Calculated properties

cesium tetrafluoroaluminate (P-62m) by r2SCAN => average phonon frequency of the Cs atoms 66 cm^-1, average phonon frequency of the Al atoms 454 cm^-1, average phonon frequency of the F atoms 316 cm^-1
Sc2Pt4InSi (Amm2) by r2SCAN => resistivity–mean free path product along the worst axis 57.1 ×10⁻¹⁶ Ω m²
NbWSbP (Imm2), in the unit cell of NbWAsP by r2SCAN => DOS near EF (about ±0.2 eV) 0.356 states/eV per atom, mean magnitude of the group velocity on the Fermi surface 5.390 10⁵ m/s, direction-averaged Drude plasma frequency 4.410 eV, orientation-averaged ρλ product 15.30 10⁻¹⁶ Ω m²
Sr2RhPdH6 (I4/mmm) by r2SCAN => reflectivity at 450 nm 20 %, reflectivity at 550 nm 64 %, reflectivity at 633 nm 70 %, reflectivity at 650 nm 70 %
GaSn5Te6 (C2/m) by r2SCAN+rVV10 => resistivity–mean free path product along the worst axis 29.8 ×10⁻¹⁶ Ω m²
non-crystalline Hf0.76Al0.14Si0.05Zr0.05O1.11N0.547 by r2SCAN+rVV10 (remark: a learned potential made the glass) => average Z*(Al) 3.09 e, average Z*(Hf) 4.86 e, average Z*(N) -3.12 e, average Z*(O) -2.57 e, average Z*(Si) 3.62 e, average Z*(Zr) 4.94 e
In4AlP3Sb2 (Imm2), in the unit cell of In4AlAs3Sb2 by PBEsol => incompressibility 43 GPa
ThZr2F12 (C2/m), n-type conduction by r2SCAN + SOC => peak τ-scaled power factor σS²/τ at 300 K 4.5 ×10¹⁰ W/(m K² s), peak τ-scaled power factor σS²/τ at 600 K 5.0 ×10¹⁰ W/(m K² s), peak τ-scaled power factor σS²/τ at 900 K 4.6 ×10¹⁰ W/(m K² s)
Fe2Co (P-3m1), -2.4% (0001) biaxial strain by r2SCAN => theoretical energy gap 0.00 eV
MnVO(PO4) (P-1) by r2SCAN+U => Mn a-axis RMS displacement at 298 K 0.073 Å, rms displacement u_rms of Mn along [010] at T = 298 K 0.086 Å, 298 K rms displacement ⟨u_c²⟩^(1/2) of manganese atoms 0.088 Å, V a-axis RMS displacement at 298 K 0.064 Å, rms displacement u_rms of V along [010] at T = 298 K 0.070 Å, 298 K rms displacement ⟨u_c²⟩^(1/2) of vanadium atoms 0.067 Å
non-crystalline Sb44S56 by r2SCAN+rVV10 (remark: a learned potential made the glass) => average Z*(S) -2.22 e, average Z*(Sb) 2.82 e
La3ScS6 (Pnnm) by r2SCAN => 1D u_rms(La) at 0 K 0.036 Å, 1D u_rms(Sc) at 0 K 0.048 Å, 1D u_rms(S) at 0 K 0.052 Å
Sb2SSe2, ultrathin sheet, parallel-stacked bilayer, Se on top of Se by HSE03 => theoretical energy gap 0.73 eV
hexagonal lithium peroxide (10-11) surface (P6_3/mmc), terminated by a half-occupied layer of Li, with Li and O beneath by r2SCAN => theoretical surface electronic gap 2.66 eV
Y2NiMnO6 (P21/c), at 300 K by r2SCAN+U => lattice thermal conductivity along the a axis 7.3 W/m·K, lattice thermal conductivity along the b axis 7.2 W/m·K, LTC along the c-axis 7.6 W/m·K
C6H8N12Zn (P-1) by r2SCAN+rVV10 => single-crystal elastic constant C11 18.1 GPa, single-crystal elastic constant C12 12.8 GPa, single-crystal elastic constant C13 15.4 GPa, single-crystal elastic constant C22 34.9 GPa, single-crystal elastic constant C23 12.8 GPa, single-crystal elastic constant C33 29.3 GPa
Co3Si (Pmmn) by r2SCAN + SOC => κ (magnetic hardness) 1.13, upper limit of the energy product 249 kJ/m³, spin part of the magnetisation 1.12 T
Sc2TeSe2 (Immm), Zr on Sc's site, in the growth that favours it most by r2SCAN+rVV10 with HSE06 band edges => midgap formation energy 0.05 eV
Fm-3m Al(110) on Cmc21 Ag5SbS4(010) by r2SCAN+rVV10 (remark: this method failed a lab check: work of separation) => W_sep 1.22 J/m²
Hf2AgIn3 (P4/mmm) by r2SCAN => L* 78, colour parameter a* 2, b* value 0.00, CIELAB chroma C* 2
C13H8AgF3N2O3S2 (P-1) by HSE06 => theoretical energy gap 3.41 eV
YRu2GaC (Cmcm) by r2SCAN => single-crystal elastic constant C44 45.4 GPa, single-crystal elastic constant C55 79.6 GPa, single-crystal elastic constant C66 54.1 GPa
TiMoSeTe3 (C2/m) by TM (remark: doubtful: it includes the strain energy of another functional's geometry) => formation energy -0.57 eV/atom
β-Ga2Se3 (Cc), Mg on Ga's site, site 4a at 0 0.09 0 by r2SCAN with HSE06 band edges (remark: further charges may be stable) => emission linewidth at 300 K for electron capture by the 0 charge state 0.30 eV
Ba2CuO3 (Immm), +1.5% (001) biaxial strain by PBEsol => DOS near EF (about ±0.2 eV) 0.115 states/eV per atom, strain energy per atom 3.449 meV atom⁻¹, mean in-plane normal stress in the tension-positive convention 2.154 GPa
Ti2ReOs (Fm-3m) by r2SCAN => 3d orbital population per Ti atom (occupied states) 2.9, centroid of the occupied Ti 3d PDOS (EF = 0) -2.12 eV, 5d orbital population per Re atom (occupied states) 6.1, centroid of the occupied Re 5d PDOS (EF = 0) -2.10 eV, 5d orbital population per Os atom (occupied states) 7.0, centroid of the occupied Os 5d PDOS (EF = 0) -2.69 eV
Cs3Cr2Br9 (P6_3/mmc) by r2SCAN+U+rVV10 => Bader volume averaged over Cs sites 36.7 Å3, Bader volume averaged over Cr sites 10.2 Å3, Bader volume averaged over Br sites 35.6 Å3
ordered Ba0.75Sr0.25Mg2 (P3m1) by r2SCAN => interband contribution to ε2 at 0.5 eV 79, interband contribution to ε2 at 0.75 eV 65, interband contribution to ε2 at 1 eV 44, interband contribution to ε2 at 1.25 eV 30, interband contribution to ε2 at 1.5 eV 17, interband contribution to ε2 at 2 eV 8.0
TiPt12In3 (Im-3m) by r2SCAN => average volume per atom 15.9 A^3/atom
ZnGaON (Pca2_1), Ho_Zn center by r2SCAN with HSE06 band edges (remark: further charges may be stable; 4f levels left out) => donor level (0/+) above Ev 2.65 eV, donor level (0/+) below Ec 0.03 eV
Na2MgPo2 (Ibam) by r2SCAN shifted to the HSE06 gap + SOC => theoretical absorption onset energy minus bandgap 0.16 eV, direct absorption onset at α = 10 μm⁻¹ 2.64 eV, direct contribution to the absorption coefficient at 589 nm 5.9 per μm, ideal PCE at 0.5 μm absorber thickness (direct transitions only) 28.4 %
1T-niobium ditelluride (P-3m1) by HSE06+D3(BJ) => average volume per atom 23.9 A^3/atom [expt.: NbTe2 (C2/m): volume = 26.20 Å³/atom (diffraction)]